DFT results

crystal; symmetry; system; method; shear modulus G [GPa]; modulus of elasticity [GPa]; experimental value
Cs2AgInCl6 double perovskite; Fm-3m; -; r2SCAN; 12; 32; -
monoclinic PtRhO2N; P21/c; -; r2SCAN; 127; 329; -
Na2RuF6; P-31m; -; r2SCAN; 23; 60; -
orthorhombic LaIrSe3; Pnma; -; r2SCAN; 40; 103; -
SmNi2Ge2; P4/nmm; -; PBE; 51; 134; -
NaB2F7; Pnn2; -; PBE; 3; 8; -
Ni2CuIn4Ga; R-3m; no spin; r2SCAN; 46; 119; -
Nd2Zr2O7; Fd-3m; -; r2SCAN; 94; 240; shear modulus 86 GPa (powder), Young's modulus 219 GPa (powder)
orthorhombic NbCoAl; Cmcm; -; r2SCAN; 95; 240; -
β-Si3N4; P63/m; -; PBE; 120; 307; shear modulus 120 GPa (ceramic, 298 K, hot-pressed with MgO sintering aid), Young's modulus 320 GPa (β, ceramic, hot-pressed)
hexagonal Au6In2Ga; P-62m; -; r2SCAN; 7; 21; -
cubic V2WRu; Fm-3m; -; r2SCAN; 128; 331; -